Computed values

compound & space group & case & theory & remark & result & experiment \\
\hline
FeOF & P4_12_12 & - & r²SCAN+U & - & EFG V_zz (Fe) 9.38 ×10²¹ V/m²; EFG asymmetry (Fe) 0.70; EFG V_zz (O) -5.83 ×10²¹ V/m²; EFG asymmetry (O) 0.41; absolute value of the nuclear quadrupole coupling constant of oxygen 3.61 MHz; highest O NQR frequency 1.05 MHz & - \\
θ-Al2O3 & C2/m & - & r²SCAN shifted to the HSE06 gap & - & static refractive index n(0) 1.68; ε_∞ 2.83; refractive index at a wavelength of 589 nm 1.69; double refraction at long wavelengths 0.014; birefringence value (Δn) at λ = 589 nm 0.014; constringence 80 & Al2O3 (corundum, R-3c): size of the birefringence 0.008 (single crystal, visible); Al2O3 (phase not stated): refractive index 1.76 (at 760 nm), electronic permittivity 3.13 (square of refractive index) \\
Na3Cu3Sb2Se2S6 & P1 & - & MACE-MPA-0 (machine-learned potential) & - & compression modulus 37 GPa & - \\
Ag2(NH3)4SO4 & P-42_1c & - & r²SCAN+rVV10 & - & bulk modulus divided by modulus of rigidity 2.88; longitudinal acoustic velocity 4.00 km s⁻¹; speed of sound (transverse waves) 1.95 km s⁻¹; Debye velocity 2.19 km s⁻¹; Debye temperature (Θ_D) 307 K; minimum lattice thermal conductivity 0.98 W/(m K) & - \\
SnGeO4 & Cmmm & - & DFT (r2SCAN) & - & EFG V_zz (Sn) -2.90 ×10²¹ V/m²; EFG asymmetry (Sn) 0.50; EFG V_zz (Ge) 4.19 ×10²¹ V/m²; EFG asymmetry (Ge) 0.16; absolute value of the nuclear quadrupole coupling constant of germanium 19.9 MHz; highest Ge NQR frequency 3.31 MHz & - \\
Sc2Rh3Ir3 & Pmmm & - & DFT (r2SCAN) & - & Drude plasma energy ħΩ_p 5.30 eV; square root of the mean-square Fermi velocity 4.02 ×10⁵ m/s; bulk resistivity × electron mean free path 8.07 ×10⁻¹⁶ Ω m²; plasma frequency along the direction where it is lowest 5.07 eV; largest principal value of ω_p 5.52 eV; best-axis ρλ 7.49 ×10⁻¹⁶ Ω m² & - \\
HfMoN2 & Pnnm & - & DFT (PBEsol) & - & Θ_D (elastic) 604.1 K & - \\
Ca6NiPd2In3 & Cmmm & - & HISS & - & calculated band-gap energy 0.00 eV & - \\
α-PbO2-type MgF2 & - & (010) slab, 5.6 Å thin film & hybrid DFT (HSE06) & - & calculated minimum direct band gap 8.559 eV & bulk MgF2 (P42/mnm): band gap 12.4 eV (reflectance) \\
Ba3MgSb2O9 & P6_3/mmc & - & hybrid DFT (HSE06) & - & ε_∞ 3.57; index of refraction (n) 1.89; linear birefringence 0.030; below-bandgap Fresnel reflectance 0.095; electronic dipole polarizability 23.7 Å³ per formula unit & - \\
hafnium nitride (100)/copper zinc germanium sulfide (001) & - & - & r²SCAN+rVV10 with HSE06 band edges & this method failed a lab check: a barrier's change between two metals on one substrate & Φ_Bn 1.02 eV; Φ_Bp 0.638 eV & - \\
La2MgCo & C2/m & - & DFT (r2SCAN) & - & bandwidth of hyperbolic dispersion 0.00 eV; mean imaginary part of the interband dielectric function from 800 to 2500 nm 40 & - \\
CaIr(BO3)2 & R-3 & - & DFT (r2SCAN) & - & largest phonon frequency in the Brillouin zone 1323 1/cm; ω_LO,max at Γ 1323 1/cm; mean vibrational frequency 525 1/cm; T_D derived from the average phonon frequency 1007 K; width of the largest phonon bandgap 176 1/cm; zero-point energy correction 97.7 meV/atom & - \\
CrCoP & Pnma & - & DFT (r2SCAN) & - & magnetization 0.48 T; spin polarisation at the Fermi level 6 % & - \\
La4Cr4O11 & P2/c & (212) slab & r²SCAN+U & - & surface ionization energy 3.68 eV & - \\
ordered Hf0.5Zr0.5Ge2 & Amm2 & - & DFT (r2SCAN) & - & ⟨V_Bader⟩(Hf) 14.3 Å^3; ⟨V_Bader⟩(Zr) 14.4 Å^3; ⟨V_Bader⟩(Ge) 19.9 Å^3 & - \\
ordered In0.75Ga0.25As0.75Sb0.25 & Pmm2 & - & DFT (PBEsol) & - & wavenumber of the lowest-lying optical phonon at the Brillouin zone centre (negative if imaginary) 38.01 1/cm & - \\
indium gate electrode on amorphous alumina & - & - & r²SCAN with HSE06 band edges & a learned potential made the glass; doubtful & Φ_Bp 4.50 eV & - \\
Os2Al3 & I4/mmm & - & DFT (r2SCAN) & - & G 131 GPa; Young's modulus 328 GPa; ν 0.25; density 11.2 g/cm3; bulk modulus 220 GPa; universal anisotropy index (5G_V/G_R + K_V/K_R − 6) 0.06 & - \\
Rb2MoO2F4 & Ama2 & oxygen on the fluorine site (O_F), site 4b, x/a = 0.25, y/b = 0.02, z/c = 0.46 & r²SCAN with HSE06 band edges & further charges may be stable & full width at half maximum of the emission band at room temperature for electron capture at charge 0 0.82 eV & - \\
Ta2Se & P4/nmm & nitrogen on the selenium site (N_Se), on 1 of 8 sublattice sites & HSE12s & - & N(E) within ~0.4 eV of E_F 0.401 states/eV per atom & - \\
Li2Y2PaSe6 & C2/m & - & r²SCAN+rVV10 & - & convex hull distance ΔE_hull 31 meV/atom; atomization energy per atom 5.03 eV atom⁻¹; density 5.34 g/cm3; spin-orbit-corrected formation energy per atom -1.842 eV atom⁻¹ & - \\
CsPCl6 & R-3m & - & r²SCAN+rVV10 shifted to the HSE06 gap & - & ordinary index n_o at 589 nm (E ⊥ c) 1.80; refractive index along the c axis at 589 nm 1.82 & - \\
BaYZn3GaO7 & P6_3mc & CB electrons & HSE06 + spin-orbit coupling & - & largest ratio of power factor to scattering time at room temperature 2.4 ×10¹⁰ W/(m K² s); largest ratio of power factor to scattering time at 600 K 6.6 ×10¹⁰ W/(m K² s); largest ratio of power factor to scattering time at 900 K 12 ×10¹⁰ W/(m K² s) & - \\
orthorhombic BeSiN2 & - & aluminum on the silicon site (Al_Si) & r²SCAN with HSE06 band edges & further charges may be stable & number of unpaired electrons (q = 0) 1; number of unpaired electrons (q = -1) 0.00 & - \\
ThSiS & I4/mmm & - & r²SCAN + spin-orbit coupling & The undoped crystal's own electrons and holes change the coefficient by 10 μV/K or more up to 10²¹ per cm³ at 300 K, up to 10²¹ at 600 K and up to 10²¹ at 900 K, and the second set's often at heavier doping and lower temperature too. Those values hang on the overlap, and on giving electrons and holes the same relaxation time. r2SCAN can close a real gap. HSE06 gives these bands no gap & intrinsic conductivity per unit relaxation time (σ/τ) at room temperature 200 ×10¹⁸ per Ω m s; intrinsic conductivity per unit relaxation time (σ/τ) at T = 600 K 210 ×10¹⁸ per Ω m s; intrinsic conductivity per unit relaxation time (σ/τ) at T = 900 K 240 ×10¹⁸ per Ω m s & - \\
junction between lanthanum indate and Sr0.5Pb0.5HfO3, strained to Sr0.5Pb0.5HfO3 (001) & - & - & a dielectric-dependent hybrid + spin-orbit coupling & - & valence-band edge of LaInO3 above that of Sr0.5Pb0.5HfO3 -0.548 eV; calculated band gap of LaInO3 4.828 eV; calculated band gap of Sr0.5Pb0.5HfO3 4.271 eV & - \\
Fe3Pd5 & Cmmm & (221) surface & RPBE & - & ΔE_O (RPBE) -0.006 eV & - \\
Nb2BS MAX phase & - & - & DFT (r2SCAN) & - & density 6.68 g/cm3; energy above the lowest-energy combination of other phases -12 meV/atom; atomization energy per atom 6.52 eV atom⁻¹; DOS at the Fermi level 0.32 per eV per atom & - \\
NH4Zn(HPO4)(H2PO4) & P2_1/c & - & r²SCAN+rVV10 & - & NN H–O separation 1.01 angstrom; NN N–H separation 1.02 angstrom; NN P–O separation 1.51 angstrom; NN Zn–O separation 1.91 angstrom & - \\
Ti7Si3 & Im-3m & - & DFT (r2SCAN) & - & maximum magnetic moment on an individual atom 0.81 μ_B; magnetization 0.23 T; Fermi-level spin polarization magnitude 10 %; energy gain of the FM state over the most stable alternative spin configuration 58 meV per magnetic atom & - \\
Na2GeOSe2 & Cmc21 & - & DFT (r2SCAN) & - & convex hull distance ΔE_hull 19 meV/atom; atomization energy per atom 3.56 eV atom⁻¹; density 3.52 g/cm3 & - \\